Compound; Space group; Case; Functional; Remark; Result; lab value
PrAlO3 (0001) deposited on WS2 (0001); -; -; r2SCAN+rVV10 with HSE06 band edges; 4f levels left out; "valence offset (film less substrate) -2.13 eV; conduction offset (film less substrate) 1.81 eV"; -
rhombohedral Y2SbTe; R3m, no. 160; -; vdW-DF-cx; -; volume 29.0 Å³/atom; -
trigonal CrTl2NaCl6; P-3m1, no. 164; -; GGA-PBEsol; -; "elastic constant C44 3.73 GPa; largest spin moment on one atom 2.720 μB; Poisson's ratio (Hill average) 0.241; longitudinal speed of sound in a polycrystal 2.166 km/s; transverse speed of sound in a polycrystal 1.265 km/s; elastic Debye temperature 137.9 K"; -
ScSi; Cmcm; -; r²SCAN; -; "electrons per atom (filled shells, Sc 3d) 2.0; band centre from the Fermi level (filled shells, Sc 3d) -1.84 eV; electrons per atom (filled shells, Si 3p) 3.1; band centre from the Fermi level (filled shells, Si 3p) -3.28 eV"; -
VNiIrPt; Pmmm; -; MACE-MPA-0 (machine-learned potential); without LO-TO splitting; top optical phonon 219 cm-1; -
tetragonal AgPt2Zr; I4/mmm, no. 139; -; r²SCAN; -; "absorption of a small sphere in water (400 to 700 nm) 10 μm²/μm³; absorption of a small sphere in water (700 to 1350 nm) 4.2 μm²/μm³"; -
monoclinic Co2NiO6; C2/m, no. 12; -; r2SCAN+U+rVV10; -; bulk modulus 83 GPa; -
rhombohedral InGeSe3; R-3, no. 148; -; r2SCAN+rVV10; -; "shear modulus 18 GPa; Young's modulus 46 GPa"; -
Ti5Si4 (001) with a TiAlN2 (001) [rock salt (100)] overlayer; -; -; r2SCAN+rVV10; -; "work of separation 3.03 J/m²; shortest distance across 1.98 Å; contact potential -1.87 eV"; -
Sn6Si3Ge; R3m; at 1.5 GPa; HSE06; -; volume 28.2 Å³/atom; -
monoclinic C15H8F3NO2; Cc, no. 9; -; r2SCAN+rVV10; -; energy of formation -0.36 eV/atom; -
tetragonal bismuth oxyselenide; I4/mmm, no. 139; at 7.5 GPa; GGA-PBEsol; -; "lowest optical phonon at the zone centre (negative if imaginary) 77.00 cm⁻¹; mean lattice thermal conductivity at 300 K 6.369 W/(m K); lattice thermal conductivity across the c axis at 300 K 7.629 W/(m K); lattice thermal conductivity along the c axis at 300 K 3.848 W/(m K); mean lattice thermal conductivity at 300 K with a single isotope of each element 6.476 W/(m K)"; "Bi2O2Se (I4/mmm) at ambient pressure: thermal conductivity 1 W/(m K) (polycrystal, 295 K, measured total); Bi2O2Se (I4/mmm) at ambient pressure: thermal conductivity 1.74 W/(m K) (single crystal, in the basal plane, 300 K, frequency-domain thermoreflectance), thermal conductivity 0.92 W/(m K) (single crystal, along c, 300 K, frequency-domain thermoreflectance)"
B19 TiPt; Pmma; +2% biaxial strain in the (001) plane; r²SCAN; -; volume 15.8 Å³/atom; unstrained TiPt (Pm-3m): volume 16.26 Å³/atom (diffraction)
wilhelmkleinite (ZnFe2As2O10H2); -; -; r2SCAN+U; -; energy of a vacancy of O in a face 2.45 eV; -
monoclinic MnAsO4·H2O; C2/c, no. 15; -; r2SCAN+U; -; "gap slope with pressure -17.9 meV/GPa; calculated gap slope with log volume 1.04 eV; calculated least direct gap slope with log volume 0.88 eV; log moment slope with log volume 0.12; hydrostatic bulk modulus 57.9 GPa"; -
Li3PaTi2Te6; C2/m; -; r2SCAN+rVV10; -; "band centre from the Fermi level (filled shells, Te 5s) -11.60 eV; electrons per atom (filled shells, Te 5p) 4.6; band centre from the Fermi level (filled shells, Te 5p) -3.25 eV"; -